First-principles data

formula & symmetry & case & functional & remark & result & measured \\
\hline
cubic lanthanum hexaboride (LaB$_{6}$) & Pm$\bar{3}$m & - & AM05 & - & formation energy -0.6 eV/atom & formation enthalpy -400.4 kJ/mol, or -0.5928 eV/atom (298 K, solution calorimetry in Pt) \\
tetragonal Ga$_{4}$SnSb$_{2}$Se & I$\bar{4}$2m & N replacing Sn ($\mathrm{N_{Sn}}$), defect formation energy minimized over growth conditions & r2SCAN+rVV10 with HSE06 band edges & - & formation energy with Fermi level at valence band top (charge +1) 2.49 eV & - \\
trigonal RbAu$_{3}$Se$_{2}$ & P$\bar{3}$m1 & - & r2SCAN+rVV10 & - & distance to the next valence band 0.00 eV & - \\
film of rhombohedral CaMgC$_{2}$O$_{6}$ (10$\bar{1}$4) on hexagonal PbI$_{2}$ (0001) [4H polytype] & - & - & r2SCAN+rVV10 with HSE06 band edges & - & valence offset (film less substrate) -1.18 eV; conduction offset (film less substrate) 3.82 eV & - \\
Si$_{0.72}$Ca$_{0.17}$Mg$_{0.11}$O$_{0.54}$N$_{0.78}$ glass & - & - & r2SCAN+rVV10 & a learned potential made the glass; this method failed its lab check; its conductivities tend to be low & Allen-Feldman thermal conductivity (100 K) 0.463 W/(m K); Allen-Feldman thermal conductivity (150 K) 0.696 W/(m K); Allen-Feldman thermal conductivity (200 K) 0.864 W/(m K); Allen-Feldman thermal conductivity (250 K) 0.986 W/(m K); Allen-Feldman thermal conductivity (400 K) 1.20 W/(m K); Allen-Feldman thermal conductivity (500 K) 1.27 W/(m K) & - \\
rhombohedral TlErSe$_{2}$ & R$\bar{3}$m & - & HSE06 & - & undoped conductivity over relaxation time (a, 900 K) 0.00027 ×10¹⁸ per Ω m s; undoped conductivity over relaxation time (c, 900 K) 0.00058 ×10¹⁸ per Ω m s & - \\
matlockite-type BaClF & P4/nmm & - & r2SCAN & - & volume 23 Å³/atom & volume 23.25 Å³/atom (diffraction) \\
orthorhombic LaZn$_{2}$ & Imma & - & r2SCAN & - & vibrational free energy (50 K) 19 meV/atom; vibrational free energy (100 K) 13 meV/atom; vibrational free energy (200 K) -15 meV/atom; vibrational free energy (298 K) -54 meV/atom; vibrational free energy (600 K) -219 meV/atom; vibrational free energy (1000 K) -497 meV/atom & - \\
Y2RhCu3 & Fmmm & - & r2SCAN & - & formation energy -0.4 eV/atom & - \\
orthorhombic zirconium(IV) silicate (ZrSiO$_{4}$) & Pnc2 & using the TiSiO$_{4}$ cell parameters & HISS+SOC & - & calculated smallest direct gap 7.131 eV & - \\
triclinic IrSi$_{3}$As$_{2}$ & P1 & - & r2SCAN & signs depend on the cell's orientation & piezoelectric stress coefficient (e11) -0.12 C/m²; piezoelectric stress coefficient (e12) -0.13 C/m²; piezoelectric stress coefficient (e13) 0.00 C/m²; piezoelectric stress coefficient (e14) 0.06 C/m²; piezoelectric stress coefficient (e15) 0.00 C/m²; piezoelectric stress coefficient (e16) -0.06 C/m² & - \\
tetragonal Zr$_{2}$Pt$_{2}$AlSb & I$\bar{4}$2d & - & HSE06 with spin–orbit coupling & - & undoped Seebeck coefficient (900 K) -349 μV/K & - \\
rhombohedral Li$_{4}$SrP$_{2}$ & R$\bar{3}$m & - & r2SCAN & - & calculated least direct gap 2.22 eV & - \\
orthorhombic ordered W$_{0.75}$Mo$_{0.25}$O$_{3}$ & Pmmm & (010) plane strained biaxially by +0.8% & PET-MAD-S 1.6 (machine-learned potential) & - & volume 14 Å³/atom & - \\
trigonal CsGaNH & P3m1 & - & r2SCAN+D4 & - & electron effective mass 0.44 m_e & - \\
Te$_{58}$Si$_{30}$Ge$_{12}$ glass & - & - & r2SCAN+rVV10 & a learned potential made the glass; its conductivities tend to be high & Cahill-Pohl minimum thermal conductivity at 300 K 0.28 W/(m K); Cahill-Pohl minimum thermal conductivity at high temperature 0.28 W/(m K); longitudinal speed of sound 2.50 km/s; transverse speed of sound 1.38 km/s & - \\
rhombohedral RbHoSe$_{2}$ (10$\bar{1}$4) surface & R$\bar{3}$m & top layer Se, then RbHo & r2SCAN+rVV10 & - & surface energy 0.5 J/m2 & - \\
FeNi6Zn & P4/mmm & - & WC & - & density of states within about 0.2 eV of the Fermi level 0.775 states/eV per atom; spin polarisation near the Fermi level -46.24 %; largest spin moment on one atom 2.671 μB; magnetocrystalline anisotropy (positive for an easy axis) 0.001 meV/atom; magnetocrystalline anisotropy per volume (positive for an easy axis) 0.010 MJ/m³; orbital moment of the most magnetic element 0.061 μB & - \\
C9H16N2O7S & P21 & - & r2SCAN+rVV10 shifted to the HSE06 gap & - & refractive index at 589 nm (nearly perpendicular to the ab plane) 1.57; refractive index at 589 nm (along b) 1.64; refractive index at 589 nm (at 4° from a) 1.65 & - \\
orthorhombic CaBi$_{2}$O$_{5}$ & Pbca & - & r2SCAN & - & electron effective mass 0.60 m_e & - \\
hexagonal PtTl$_{2}$ (11$\bar{2}$1) surface & P6$_{3}$/mmc & - & r2SCAN & perhaps lowered by a distortion & surface energy 0.2 J/m2 & - \\
tetragonal SrNi$_{2}$Sn$_{2}$ & P4/nmm & - & r2SCAN & - & mean Bader charge (Sr) 1.38 e; mean Bader charge (Ni) -0.55 e; mean Bader charge (Sn) -0.14 e & - \\
monoclinic InAl$_{2}$NSb$_{2}$ & Cm & - & PET-OMat-S (machine-learned potential) & - & volume 24 Å³/atom & - \\
monoclinic Ba$_{2}$GaSe$_{4}$ & P2$_{1}$/c & - & rev-vdW-DF2 & - & formation energy -1.5 eV/atom & - \\